DFT results

r²SCAN gives SrIBrF (space group I4/mmm, no. 139) a formation energy per atom of -2.47 eV/atom. r²SCAN predicts that Sc<sub>6</sub>OsBi<sub>2</sub> (space group P-62m, no. 189) has a plasma energy ħω_p (r2SCAN) of 1.95 eV, an electrical resistivity of a square nanowire 8 nm wide at 300 K (r2SCAN) of 258.9 μΩ cm, a phonon-limited electrical resistivity at 77 K from the Ziman formula of 54.98 μΩ cm, a r2SCAN phonon-limited TCR at 300 K of 0.349 % per K, a Drude momentum relaxation time at T = 300 K calculated with r²SCAN of 4.7 fs and a ratio of the largest to the smallest principal resistivity calculated with r2SCAN of 1.28. r²SCAN gives Cu<sub>2</sub>MnO<sub>4</sub> (space group P2<sub>1</sub>/c, no. 14) a max. atomic moment of 2.47 Bohr magnetons, a saturation magnetic polarisation J<sub>s</sub> of 0.17 T and a FM stabilisation energy against the most favourable competing order of 9 meV per magnetic atom. GFN1-xTB (tight binding) predicts that ordered Ga<sub>0.75</sub>Al<sub>0.25</sub>N (space group P3m1, no. 156) has a volume per atom of 12.8 Å^3/atom. r²SCAN gives GdNi4In (space group F-43m) a max. atomic moment of 7.05 Bohr magnetons, a saturation magnetic polarisation J<sub>s</sub> of 0.91 T, a magnitude of the spin polarization at the Fermi level of 26 % and a FM stabilisation energy against the most favourable competing order of 4 meV per magnetic atom. In the lab, it shows a saturation moment per atom of 1.15 μB (powder, 2 K, SQUID magnetometry). GW (G₀W₀@PBEsol) predicts that zinc-blende GaP (space group F-43m) (+1.5% biaxial strain in the (001) plane, other dimensions held) has a theoretical bandgap of 1.94 eV. Experiment gives unstrained GaP (F-43m) a band gap of 2.26 eV (300 K). GGA-PBE predicts that Li2MgSn (space group F-43m) has a magnetic moment of 0.00 Bohr magnetons per atom. PET-OMAD-S (machine-learned potential) predicts that Al4SbAs3 (space group P-43m) has an arithmetic mean of the Voigt and Reuss shear moduli of 34.12 GPa, an aggregate Young's modulus Y (VRH) of 86.52 GPa, a maximum phonon frequency at Γ (simulation cell) of 375.4 cm^-1, a formation energy referenced to the F-43m phases of AlAs and AlSb of 21.96 meV atom⁻¹, a VRH Poisson's ratio of 0.268 and a Vickers hardness (empirical model) of 5.152 GPa. GGA-PBE predicts that the (110) surface of HfSiO4 (space group I41/amd) (7.0 Å film) (remark: doubtful: it includes the strain energy of another functional's geometry) has a surface energy γ of 1.21 J/m2. r2SCAN+rVV10 predicts that BiCdSe<sub>2</sub>I (space group C2/m, no. 12) has a crystal density of 6.91 g/cm³, a formation energy with respect to competing phases of 3 meV atom⁻¹ and an energy of cohesion of 2.73 eV/atom. r²SCAN gives K<sub>2</sub>ZrTeO<sub>6</sub> (space group Fm-3m, no. 225) a crystal density of 5.04 g/cm³, a formation energy with respect to competing phases of -60 meV atom⁻¹ and an energy of cohesion of 4.94 eV/atom. PBEsol with the coupling to phonons gives Li<sub>2</sub>RhAs (space group F-43m, no. 216) an electronic heat capacity coefficient γ<sub>el</sub> of 9.91 mJ/(mol K²). GGA-PBEsol predicts that ruthenium diboride (RuB<sub>2</sub>) (space group Fddd, no. 70) has an arithmetic mean of the Voigt and Reuss shear moduli of 195.6 GPa, an aggregate Young's modulus Y (VRH) of 487.2 GPa, a VRH Poisson's ratio of 0.245, a polycrystalline longitudinal elastic wave velocity v<sub>l</sub> of 8.648 km/s, a S-wave velocity of the polycrystalline material of 5.024 km/s and a Debye characteristic temperature from elastic data of 805.0 K. Experimentally, RuB2 (Pmmn) has a Young's modulus of 366 GPa (polycrystal, nanoindentation). Experimentally, RuB2 (orthorhombic layered, puckered boron honeycomb, Pmmn) has a Debye temperature of 720 K (calorimetric, low-temperature heat capacity). MACE-MPA-0 (machine-learned potential) gives TaSiC<sub>2</sub> (space group P-4m2, no. 115) a formation energy per atom of 0.10 eV/atom. PET-MAD-S 1.6 (machine-learned potential) predicts that In<sub>2</sub>GaAl<sub>3</sub>P<sub>6</sub> (space group Cm, no. 8) has a bulk modulus K of 74 GPa. GGA-PBEsol predicts that B2 ruthenium monoaluminide (shear strain of +4.5% between the [110] and [001] directions) has an average distance from each atom to its closest neighbor of 2.522 Å, a minimum first-shell distance around Ru of 2.522 Å and a longest Ru bond length in the first coordination shell of 2.632 Å. GGA-PBEsol gives NiZnS<sub>4</sub> (space group P2<sub>1</sub>/c, no. 14) a theoretical bandgap of 0.00 eV. r²SCAN predicts that LaAl2Sb2 (space group P-3m1) has a c-axis resistivity scaling figure of merit (ρ<sub>0λ</sub>) of 23.69 10⁻¹⁶ Ω m². HSE06 with spin-orbit coupling gives ReAlSi (space group Cm, no. 8) a bandgap calculated using HSE06 with SOC of 0.67 eV. r²SCAN gives Th<sub>2</sub>N<sub>2</sub>Te (space group I4/mmm, no. 139) a conduction-band effective mass of 0.80 m₀. r²SCAN gives dicalcium nitride hydride (Ca<sub>2</sub>NH) (space group Fd-3m, no. 227) a magnetic moment of 0.00 Bohr magnetons per atom. r2SCAN+rVV10 gives Gd(OH)2Cl·H2O (space group P21/m) a max. atomic moment of 6.88 Bohr magnetons, a saturation magnetic polarisation J<sub>s</sub> of 0.00 T and a FM stabilisation energy against the most favourable competing order of -1 meV per magnetic atom. r²SCAN predicts that NbMnH3 (space group Cmcm) has a crystal density of 6.62 g/cm³, an energy of cohesion of 3.41 eV/atom and a D(E<sub>F</sub>) of 0.25 per eV per atom. GGA-PBE predicts that K2La2Ti3O10 (space group I4/mmm) has a magnetic moment of 0.00 Bohr magnetons per atom.